DFT results

Formula  Symmetry  System  Functional  Result  experiment
Sc$_5$Ag  Cm, #8  -  r²SCAN  computed bandgap energy 0.00 eV  -
BaCu$_3$SbO$_5$  Immm, #71  -  r²SCAN  ΔH$_f$ -1.24 eV per atom  -
La$_4$C$_2$Br$_5$(0 0 1) surface  Immm, #71  outermost layer LaBr$_2$, subsurface C  r2SCAN+rVV10  mean in-plane tensile surface stress -0.2 N/m  -
Li$_3$MgNbO$_5$(-2 1 2) surface  P-1, #2  -  r²SCAN  specific surface energy 0.98 J/m²  -
Cu$_7$Ag  Cmmm, #65  -  r²SCAN  450 nm reflectance 57 %; 550 nm reflectance 67 %; 633 nm reflectance 73 %; 650 nm reflectance 75 %  -
scandium(III) sulfide  P-1, #2  -  r2SCAN+SOC  ratio of electrical conductivity to relaxation time along the highest-conductivity axis at 900 K without doping 0.0011 ×10¹⁸ per Ω m s; second-highest principal conductivity over scattering time at 900 K without doping 0.0010 ×10¹⁸ per Ω m s; smallest principal value of intrinsic σ/τ at 900 K 0.00013 ×10¹⁸ per Ω m s  -
magnetite (iron(II,III) oxide)  Fd-3m, #227  -  HSE  atomic volume 10.6 A^3/atom  volume = 10.56 Å³/atom (diffraction)
Sc2Ni2Sn3  Cmcm  -  r²SCAN  real permittivity ε′ at 633 nm 2.9; imaginary permittivity ε″ at 633 nm 18  -